Calculated properties

Q: What does LDA give for B2 RhAl (space group Pm-3m) (-1.5% uniaxial strain along [111])?
A: The V/N is 12.8 Å^3/atom.

Q: What does HSE (33% exact exchange) defect energies in mass action give for GaSb, doped with 10^19.5 cm⁻³ Zn, grown at 700 °C with anion share 1 and 10^−3 bar of hydrogen, annealed at 350 °C?
A: The log10 of the p-type carrier density in 1/cm³ is 19.50, the log10 of the solubility limit in cm⁻³ is 20.75 and the supersaturation (μ − μ_sat) is -0.579 eV.

Task: estimate the r2SCAN+rVV10 result for SiOSe (space group P21/c).
Answer: highest zone-centre vibrational wavenumber excluding the longitudinal-optical (LO) shift 1118 cm-1, wavenumber of the most intense Raman band in the 120–400 cm⁻¹ region 242 cm-1, Raman efficiency of the most intense line between 120 and 400 cm⁻¹ 351.8 10⁻⁹ per cm and steradian, total Raman dS/dΩ (non-LO modes, 120–400 cm⁻¹) 699.0 10⁻⁹ per cm and steradian and area of the most intense Raman band in the 120–400 cm⁻¹ range as a percentage of the full-spectrum area 33 %

Q: What does r2SCAN+rVV10 give for SbTeCl (space group P6_3mc, no. 186)?
A: The V/N is 31.2 Å^3/atom.

Q: What does RPBE give for WHfO5 (space group Pmn2_1, no. 31) (remark: doubtful)?
A: The direction-averaged hole mass m_h (harmonic mean) is 3.885 m₀.

Task: estimate the PBE plus HSE06's difference at one k-point, with HSE06 band edges result for the Se–Ga pair in 8-µm-thick silicon with a doping concentration of 3×10¹⁴ cm⁻³.
Answer: first defect level relative to the VBM 0.905 eV and E_C − E_T of the last level 0.249 eV

Q: What does r²SCAN give for LaPt3S4 (space group Pm-3n)?
A: The shear modulus μ is 40 GPa and the modulus of elasticity is 108 GPa.

Q: What does r2SCAN+U fit to orders, Monte Carlo give for NiKF4 (space group Cmcm, no. 63) (transition: Néel)?
A: The Néel point from a spin-model fit to magnetic orders is 99 K.

Q: What does GGA-PBEsol give for ordered Ge0.5Si2.5N4 (space group I-4, no. 82) (+1.6% biaxial strain in the (001) plane, other dimensions held)?
A: The electron band mass is 0.66 m₀.

Task: estimate the GW (G0W0@PBE) result for B20 FeSi (at 16 GPa) (remark: doubtful).
Answer: computed E_g^dir 0.175 eV
Experimentally, FeSi (P213) at ambient pressure has a smallest direct gap of 0.08 eV (single crystal, 4.2 K, infrared reflectivity and THz spectroscopy).

Q: What does r²SCAN give for PtPdNa2H6 (space group Fm-3m, no. 225)?
A: The ΔE vs. competing phases is 30 meV atom⁻¹ and the D(E_F) is 0.12 per eV per atom.

Q: What does r2SCAN+rVV10 give for Ni2Bi7I4 (space group C2/m, no. 12)?
A: The theoretical density is 7.65 g/cm³, the ΔE vs. competing phases is 30 meV atom⁻¹, the atomization energy per atom is 2.76 eV atom⁻¹ and the D(E_F) is 0.22 per eV per atom.

Q: What does GGA-PBEsol give for L12 Al3Hf?
A: The N(E) within ~0.2 eV of E_F is 0.429 states/eV per atom, the mean Fermi speed is 8.191 10⁵ m/s, the direction-averaged ω_p is 7.292 eV and the bulk resistivity × MFP, directional mean is 8.625 10⁻¹⁶ Ω m².

Q: What does r²SCAN give for PdS (space group P42/mmc)?
A: The V/N is 18.8 Å^3/atom.
When PdS (P42/m) is measured, the volume is 17.07 Å³/atom (diffraction).

Q: What does r2SCAN+rVV10 give for SrRbAs (space group P4/nmm, no. 129)?
A: The theoretical density is 3.54 g/cm³, the ΔE vs. competing phases is 26 meV atom⁻¹ and the atomization energy per atom is 2.92 eV atom⁻¹.

Q: What does GGA-PBEsol give for hcp K (space group P63/mmc)?
A: The room-temperature resistivity is 5.4 μΩ·cm.
When K (Im-3m) is measured, the resistivity is 6.15 μΩ cm (DC).

Task: estimate the r2SCAN+rVV10 result for Au2LiKI4 (space group I222, no. 23).
Answer: theoretical density 5.57 g/cm³ and atomization energy per atom 2.76 eV atom⁻¹

Q: What does r²SCAN give for ZnTi2N (space group Cmcm, no. 63)?
A: The theoretical density is 5.78 g/cm³, the atomization energy per atom is 5.08 eV atom⁻¹ and the D(E_F) is 0.52 per eV per atom.

Q: What does an independent-particle absorption spectrum (r2SCAN, shifted to HSE06's gap) give for ordered K0.5Na2.5As (space group R-3m, no. 166)?
A: The optical absorption edge taken at α = 1 μm⁻¹ is 1.07 eV, the IPA optical dielectric constant is 7.28, the variation of the optical absorption onset with polarisation is 0.01 eV and the computed absorption onset offset E_onset − E_g is 0.04 eV.

Task: estimate the r²SCAN result for monazite-type BiPO4 (space group P2_1/c, no. 14).
Answer: heat of formation -2.09 eV atom⁻¹
In the lab, it shows a formation enthalpy of -1173 kJ/mol (monoclinic).

Task: estimate the r²SCAN result for SrZnH4 (space group Cmc21).
Answer: heat of formation -0.35 eV atom⁻¹

Q: What does r2SCAN+rVV10 give for CsLiHg2S3 (space group R3m)?
A: The theoretical density is 5.87 g/cm³, the ΔE vs. competing phases is 83 meV atom⁻¹ and the atomization energy per atom is 2.63 eV atom⁻¹.

Task: estimate the PET-OMAD-S (machine-learned potential) result for SnPd2Sc (space group Fm-3m, no. 225) (on the lattice of YPd2Sn).
Answer: aggregate compressional wave velocity V_P 3.783 km s⁻¹, transverse wave speed c_T in a polycrystalline solid 1.786 km s⁻¹ and Θ_D (elastic) 225.3 K
In the lab, unstrained SnPd2Sc (cubic L21 Heusler, Fm-3m) shows a Debye temperature of 277 K (ceramic, calorimetric, relaxation calorimetry).

Q: What does PET-MAD-S 1.6+D3(BJ) (machine-learned potential) give for a sheet of CdHgPCl (space group R3m) (1 layer)?
A: The cleavage energy is 0.29 J m⁻².